First-principles data

## Ni3ZnO7 in R-3, rhombohedral, at 600 K
r²SCAN+U results
lattice thermal conductivity κL in the a direction: 18 W/(m K)
κ_lat (b axis): 18 W/(m K)
κL along c: 4.1 W/(m K)

## AlSe in P6_3/mmc, hexagonal, at 300 K
r²SCAN+rVV10 results
κ_lat: 24 W/(m K)
kL (no isotope scattering): 27 W/(m K)
polycrystalline lattice thermal conductivity (100 nm grain size): 11 W/(m K)
lattice heat diffusivity: 16 mm²/s
isochoric volumetric heat capacity: 1.48 MJ/(m³ K)
heat-capacity-weighted anharmonic linewidth (% of frequency): 0.62

## Cu2CdSnTeSe3 in Cm, at 300 K
r²SCAN+rVV10 results
κ_lat: 4.1 W/(m K)
kL (no isotope scattering): 4.1 W/(m K)
polycrystalline lattice thermal conductivity (100 nm grain size): 2.0 W/(m K)
lattice heat diffusivity: 2.6 mm²/s
isochoric volumetric heat capacity: 1.56 MJ/(m³ K)
heat-capacity-weighted anharmonic linewidth (% of frequency): 3.7

## Ir2HgS4 in Fd-3m, cubic, at 300 K
DFT (r2SCAN) results
κ_lat: 7.0 W/(m K)
kL (no isotope scattering): 7.0 W/(m K)
polycrystalline lattice thermal conductivity (100 nm grain size): 3.9 W/(m K)
lattice heat diffusivity: 3.7 mm²/s
isochoric volumetric heat capacity: 1.90 MJ/(m³ K)
heat-capacity-weighted anharmonic linewidth (% of frequency): 1.2

## ZnMgSeS in P3m1, trigonal, at 300 K
DFT (r2SCAN) results
κ_lat: 13 W/(m K)
kL (no isotope scattering): 13 W/(m K)
polycrystalline lattice thermal conductivity (100 nm grain size): 6.2 W/(m K)
lattice heat diffusivity: 7.6 mm²/s
isochoric volumetric heat capacity: 1.66 MJ/(m³ K)
heat-capacity-weighted anharmonic linewidth (% of frequency): 1.6

## BiMgVO5 in P21/c, at 600 K
DFT (r2SCAN) results
lattice thermal conductivity κL in the a direction: 1.8 W/(m K)
κ_lat (b axis): 1.6 W/(m K)
κL along c: 1.8 W/(m K)

## GaBa2GeN in P2_1/m, monoclinic, at 300 K
r²SCAN+rVV10 results
lattice thermal conductivity κL in the a direction: 2.3 W/(m K)
κ_lat (b axis): 3.9 W/(m K)
κL along c: 2.0 W/(m K)

## Ti2Ba5N6 in P-1, triclinic, at 300 K
DFT (r2SCAN) results
lattice thermal conductivity κL in the a direction: 1.2 W/(m K)
κ_lat (b axis): 1.4 W/(m K)
κL along c: 1.4 W/(m K)

## TeSe5 in C2, at 300 K
r²SCAN+rVV10 results
κ_lat: 1.6 W/(m K)
kL (no isotope scattering): 1.6 W/(m K)
polycrystalline lattice thermal conductivity (100 nm grain size): 1.2 W/(m K)
lattice heat diffusivity: 1.1 mm²/s
isochoric volumetric heat capacity: 1.43 MJ/(m³ K)
heat-capacity-weighted anharmonic linewidth (% of frequency): 2.6

## ZnCdTeSe in Cc, monoclinic, at 300 K
r²SCAN+rVV10 results
lattice thermal conductivity κL in the a direction: 4.8 W/(m K)
κ_lat (b axis): 4.7 W/(m K)
κL along c: 4.9 W/(m K)

## SnCaO3 in R-3, rhombohedral, at 300 K
DFT (r2SCAN) results
κ_lat: 12 W/(m K)
kL (no isotope scattering): 13 W/(m K)
polycrystalline lattice thermal conductivity (100 nm grain size): 6.8 W/(m K)
lattice heat diffusivity: 5.1 mm²/s
isochoric volumetric heat capacity: 2.42 MJ/(m³ K)
heat-capacity-weighted anharmonic linewidth (% of frequency): 1.5
experiment: SnCaO3 (Pnma): thermal conductivity = 0.0327 W/(cm K) (ceramic, 318.7 K, sample density 5.08 g/cm3, water absorption 0.57%, longitudinal heat flow)

## betaII-VLi3O4, at 600 K
DFT (r2SCAN) results
lattice thermal conductivity κL in the a direction: 7.5 W/(m K)
κ_lat (b axis): 5.7 W/(m K)
κL along c: 8.6 W/(m K)

## VCr2S4 in C2/m, monoclinic, at 600 K
DFT (r2SCAN) results
lattice thermal conductivity κL in the a direction: 5.2 W/(m K)
κ_lat (b axis): 7.6 W/(m K)
κL along c: 6.6 W/(m K)

## TmVO3 in Pnma, at 300 K
r²SCAN+U results
κ_lat: 6.1 W/(m K)
kL (no isotope scattering): 6.1 W/(m K)
polycrystalline lattice thermal conductivity (100 nm grain size): 3.9 W/(m K)
lattice heat diffusivity: 2.1 mm²/s
isochoric volumetric heat capacity: 2.96 MJ/(m³ K)
heat-capacity-weighted anharmonic linewidth (% of frequency): 2.0

## SnRhS in P2_1/c, monoclinic, at 300 K
DFT (r2SCAN) results
κ_lat: 14 W/(m K)
kL (no isotope scattering): 14 W/(m K)
polycrystalline lattice thermal conductivity (100 nm grain size): 6.3 W/(m K)
lattice heat diffusivity: 7.0 mm²/s
isochoric volumetric heat capacity: 2.02 MJ/(m³ K)
heat-capacity-weighted anharmonic linewidth (% of frequency): 0.66

## PdMnAsO6 in C2/c, monoclinic, at 300 K
r²SCAN+U results
κ_lat: 13 W/(m K)
kL (no isotope scattering): 14 W/(m K)
polycrystalline lattice thermal conductivity (100 nm grain size): 8.8 W/(m K)
lattice heat diffusivity: 4.6 mm²/s
isochoric volumetric heat capacity: 2.92 MJ/(m³ K)
heat-capacity-weighted anharmonic linewidth (% of frequency): 0.98

## IrPdSrO6 in P-31c, trigonal, at 300 K
DFT (r2SCAN) results
lattice thermal conductivity κL in the a direction: 7.8 W/(m K)
κ_lat (b axis): 7.8 W/(m K)
κL along c: 3.4 W/(m K)

## Al2Ca3P4 in C2/c, monoclinic, at 300 K
DFT (r2SCAN) results
lattice thermal conductivity κL in the a direction: 2.8 W/(m K)
κ_lat (b axis): 2.8 W/(m K)
κL along c: 2.3 W/(m K)

## CrMnLaSr3O8 in Amm2, orthorhombic, at 600 K
r²SCAN+U results
κ_lat: 3.0 W/(m K)
kL (no isotope scattering): 3.0 W/(m K)
polycrystalline lattice thermal conductivity (100 nm grain size): 2.4 W/(m K)
lattice heat diffusivity: 1.0 mm²/s
isochoric volumetric heat capacity: 2.99 MJ/(m³ K)
heat-capacity-weighted anharmonic linewidth (% of frequency): 5.0

## 6H-CdI2 in P-3m1, trigonal, at 300 K
r²SCAN+rVV10 results
κ_lat: 0.97 W/(m K)
kL (no isotope scattering): 0.97 W/(m K)
polycrystalline lattice thermal conductivity (100 nm grain size): 0.81 W/(m K)
lattice heat diffusivity: 0.85 mm²/s
isochoric volumetric heat capacity: 1.14 MJ/(m³ K)
heat-capacity-weighted anharmonic linewidth (% of frequency): 6.4

## RhAuS2 in C2/c, monoclinic, at 300 K
DFT (r2SCAN) results
κ_lat: 12 W/(m K)
kL (no isotope scattering): 12 W/(m K)
polycrystalline lattice thermal conductivity (100 nm grain size): 7.1 W/(m K)
lattice heat diffusivity: 6.2 mm²/s
isochoric volumetric heat capacity: 1.99 MJ/(m³ K)
heat-capacity-weighted anharmonic linewidth (% of frequency): 1.6

## Al3GaN4 in Cm, monoclinic, at 600 K
DFT (r2SCAN) results
κ_lat: 58 W/(m K)
kL (no isotope scattering): 58 W/(m K)
polycrystalline lattice thermal conductivity (100 nm grain size): 26 W/(m K)
lattice heat diffusivity: 17 mm²/s
isochoric volumetric heat capacity: 3.40 MJ/(m³ K)
heat-capacity-weighted anharmonic linewidth (% of frequency): 0.64

## Hf3O3N2 in Cm, monoclinic, at 300 K
DFT (r2SCAN) results
κ_lat: 15 W/(m K)
kL (no isotope scattering): 15 W/(m K)
polycrystalline lattice thermal conductivity (100 nm grain size): 7.0 W/(m K)
lattice heat diffusivity: 6.5 mm²/s
isochoric volumetric heat capacity: 2.25 MJ/(m³ K)
heat-capacity-weighted anharmonic linewidth (% of frequency): 1.4

## Sn2Fe10NiBa2O22 in P-3m1, trigonal, at 600 K
r²SCAN+U results
κ_lat: 2.5 W/(m K)
kL (no isotope scattering): 2.5 W/(m K)
polycrystalline lattice thermal conductivity (100 nm grain size): 2.1 W/(m K)
lattice heat diffusivity: 0.76 mm²/s
isochoric volumetric heat capacity: 3.27 MJ/(m³ K)
heat-capacity-weighted anharmonic linewidth (% of frequency): 4.2

## VMn2Se4 in C2/m, monoclinic, at 300 K
DFT (r2SCAN) results
remark: metallic, and in good metals electrons carry most of the heat; the lattice part leaves out scattering by electrons, so may be too high
κ_lat: 2.4 W/(m K)
kL (no isotope scattering): 2.4 W/(m K)
polycrystalline lattice thermal conductivity (100 nm grain size): 1.9 W/(m K)
lattice heat diffusivity: 1.2 mm²/s
isochoric volumetric heat capacity: 1.94 MJ/(m³ K)
heat-capacity-weighted anharmonic linewidth (% of frequency): 2.6

## FeTi2O10P2 in P2_1/c, monoclinic, at 300 K
r²SCAN+U results
lattice thermal conductivity κL in the a direction: 3.7 W/(m K)
κ_lat (b axis): 3.8 W/(m K)
κL along c: 3.0 W/(m K)

## EuRbO2 in R-3m, rhombohedral, at 300 K
DFT (r2SCAN) results
lattice thermal conductivity κL in the a direction: 8.4 W/(m K)
κ_lat (b axis): 8.4 W/(m K)
κL along c: 3.9 W/(m K)

## SrPd(PO4)2 in C2/c, at 300 K
DFT (r2SCAN) results
κ_lat: 3.2 W/(m K)
kL (no isotope scattering): 3.2 W/(m K)
polycrystalline lattice thermal conductivity (100 nm grain size): 2.4 W/(m K)
lattice heat diffusivity: 1.5 mm²/s
isochoric volumetric heat capacity: 2.16 MJ/(m³ K)
heat-capacity-weighted anharmonic linewidth (% of frequency): 2.3

## IrTiSrO6 in P312, trigonal, at 300 K
DFT (r2SCAN) results
κ_lat: 3.7 W/(m K)
kL (no isotope scattering): 3.7 W/(m K)
polycrystalline lattice thermal conductivity (100 nm grain size): 2.8 W/(m K)
lattice heat diffusivity: 1.6 mm²/s
isochoric volumetric heat capacity: 2.31 MJ/(m³ K)
heat-capacity-weighted anharmonic linewidth (% of frequency): 3.2

## CeMg2H7 in P41212, at 300 K
DFT (r2SCAN) results
lattice thermal conductivity κL in the a direction: 6.6 W/(m K)
κ_lat (b axis): 6.6 W/(m K)
κL along c: 5.2 W/(m K)

## GaS in P-6m2, at 300 K
r²SCAN+rVV10 results
κ_lat: 28 W/(m K)
kL (no isotope scattering): 30 W/(m K)
polycrystalline lattice thermal conductivity (100 nm grain size): 12 W/(m K)
lattice heat diffusivity: 16 mm²/s
isochoric volumetric heat capacity: 1.72 MJ/(m³ K)
heat-capacity-weighted anharmonic linewidth (% of frequency): 0.47
experiment: GaS (P63/mmc): thermal conductivity = 10 W/(m K) (single crystal, in the basal plane, 295 K, steady-state heat flow)

## Ba2GeTe5 in Cm, monoclinic, at 300 K
r²SCAN+rVV10 results
lattice thermal conductivity κL in the a direction: 0.35 W/(m K)
κ_lat (b axis): 0.51 W/(m K)
κL along c: 0.34 W/(m K)